Formula; Symmetry; System; Functional; Result; experimental value
monoclinic LiBePdBr5; C2/m; -; r2SCAN, of the electrons alone, at long wavelengths; "birefringence 0.530; refractive index 2.069"; -
rhombohedral manganese(III) oxide; R-3; double counting: fixed, kelvin: 600; PBEsol+DMFT at 600 K with a fixed double counting; magnetic ions' share of the states at the poorer edge of the gap by DMFT, taken as 0 if there is no gap or a wide band sets it 0.0 %; -
monoclinic Ga3IrSeS2; Cm; gap: HSE06, wavelength: 589, thickness: 500; r2SCAN+rVV10 with independent particles and HSE06's gap, at 589 nm; "refractive index at 589 nm 3.46; birefringence at 589 nm 0.265"; -
AlB2-type TiB2; P6/mmm; -; GGA-PBE; resistivity times mean free path, ρλ (along c) 27.86 10⁻¹⁶ Ω m²; -
beta-lithium nitride; P63/mmc; -; PET-MAD-S 1.6+D3(BJ) (machine-learned potential); volume 8.1 Å³ per atom; Li3N (P6/mmm): volume 11.36 Å³/atom (diffraction)
Sr dopant in Al8Ga28N36; -; -; VASP (PBE+U); "level above the valence edge 1.124 eV; DLTS peak temperature 532 K; luminescence energy 2.08 eV; radiative electron capture coefficient 0.120 10⁻¹³ cm³/s"; -
L21 Fe2NbAl; -; -; GGA-PBEsol; rise of pressure for each kelvin at fixed volume and 300 K by PBEsol 4.62 MPa/K; -
orthorhombic CaTe2Br; Cmcm; wavelength: 633, thickness: 10; r2SCAN+rVV10, from the optical spectrum; plasma energy of the free electrons 6.49 eV; -